Crystal	Symmetry	Functional	Remark	Result	measured
BiScCr₂O₆	#146	HSE	-	calculated minimum vertical gap between the valence and conduction bands 3.70 eV; calculated band gap with SOC 3.54 eV	-
SrMg₂Sb₂	#164	HSE	-	calculated minimum vertical gap between the valence and conduction bands 2.20 eV; calculated band gap with SOC 1.28 eV	-
CsNa₂VO₄	#121	HSE	-	calculated minimum vertical gap between the valence and conduction bands 5.38 eV; calculated band gap with SOC 5.14 eV	-
Cu₄SnS₄	#14	r²SCAN	-	calculated minimum vertical gap between the valence and conduction bands 0.08 eV; calculated band gap with SOC 0.07 eV	Cu4SnS4 (Pnma): band gap = 0.92 eV
ScZnPS	P3m1	HSE	-	calculated minimum vertical gap between the valence and conduction bands 2.29 eV	-
Cu₂HgO₄	#141	HSE	-	calculated minimum vertical gap between the valence and conduction bands 2.57 eV; calculated band gap with SOC 2.09 eV; calculated minimum direct band gap with spin-orbit coupling 2.55 eV	-
C₂₂H₃₀NiS₄	#2	HSE	-	calculated minimum vertical gap between the valence and conduction bands 3.18 eV; calculated band gap with SOC 3.02 eV	-
Cs₄Zr₃Se₁₄	#15	HSE	-	calculated minimum vertical gap between the valence and conduction bands 2.30 eV; calculated band gap with SOC 2.28 eV	-
RbBiGeS₄	#14	r2SCAN+D3	-	calculated minimum vertical gap between the valence and conduction bands 2.25 eV	-
TlMnPuBr₆	#163	HSE	-	calculated minimum vertical gap between the valence and conduction bands 3.31 eV	-
W₃MoSe₈	#187	HSE	-	calculated minimum vertical gap between the valence and conduction bands 1.64 eV	-
BaCaPBr	#160	HSE	-	calculated minimum vertical gap between the valence and conduction bands 2.22 eV; calculated band gap with SOC 2.05 eV	-
Cs₃Pr(PO₄)₂	#164	HSE	4f levels left out	calculated minimum vertical gap between the valence and conduction bands 6.38 eV	-
Sr₃Ga₂As₄	#15	HSE	-	calculated minimum vertical gap between the valence and conduction bands 1.46 eV; calculated band gap with SOC 1.32 eV	-
Rb₂NiSnBr₆	#225	HSE	-	calculated minimum vertical gap between the valence and conduction bands 2.13 eV; calculated band gap with SOC 1.97 eV	-
Cu₃O₂(BO₃)	#14	HSE	-	calculated minimum vertical gap between the valence and conduction bands 1.36 eV	-
LiCuCoF₆	#102	HSE	-	calculated minimum vertical gap between the valence and conduction bands 2.92 eV	-
SrAg₂PdF₆	#14	HSE	-	calculated minimum vertical gap between the valence and conduction bands 3.22 eV; calculated band gap with SOC 3.11 eV	-
Ho₂Te₄O₁₁	#15	HSE	4f levels left out	calculated minimum vertical gap between the valence and conduction bands 4.72 eV	-
RhHf7V7W5O48	P1	HSE	-	calculated minimum vertical gap between the valence and conduction bands 3.54 eV	-
epsilon-InSe	-	HSE	-	calculated minimum vertical gap between the valence and conduction bands 1.15 eV	band gap = 1.31 eV (4 K, near-band-edge photoluminescence peak)
Cs₄UGe₈O₂₀	#14	HSE	-	calculated minimum vertical gap between the valence and conduction bands 2.40 eV	-
AgPS4	P-1	HSE	-	calculated minimum vertical gap between the valence and conduction bands 1.55 eV; calculated band gap with SOC 1.16 eV	-
CsTaV₂O₈	#11	HSE	-	calculated minimum vertical gap between the valence and conduction bands 4.27 eV; calculated band gap with SOC 4.22 eV; calculated minimum direct band gap with spin-orbit coupling 4.27 eV	-
Li₂NbCl₆	#58	HSE	-	calculated minimum vertical gap between the valence and conduction bands 1.73 eV	-
Cs₂CaSnF₆	#225	HSE06+D3	-	calculated minimum vertical gap between the valence and conduction bands 5.62 eV; theoretical density 4.56 g/cm3; energy above the lowest-energy combination of other phases 75 meV atom⁻¹	-
K₂Pt(NO₂)₄Br₂	#14	HSE	-	calculated minimum vertical gap between the valence and conduction bands 3.26 eV; calculated band gap with SOC 3.07 eV; calculated minimum direct band gap with spin-orbit coupling 3.23 eV	-
RbLiAl2Cl8	R-3	HSE	-	calculated minimum vertical gap between the valence and conduction bands 7.08 eV; calculated band gap with SOC 7.03 eV	-
Sc₂SnTe₄	#12	r2SCANh	-	calculated minimum vertical gap between the valence and conduction bands 1.10 eV; theoretical density 5.27 g/cm3; energy above the lowest-energy combination of other phases 35 meV atom⁻¹	-
SrIn₂UBr₈	#2	HSE	-	calculated minimum vertical gap between the valence and conduction bands 2.18 eV	-
Cs₂GdTmS₄	#164	HSE	4f levels left out	calculated minimum vertical gap between the valence and conduction bands 3.07 eV	-
Li₂Pb₃Se₄	#12	HSE	-	calculated minimum vertical gap between the valence and conduction bands 1.54 eV; calculated band gap with SOC 1.09 eV; calculated minimum direct band gap with spin-orbit coupling 1.11 eV	-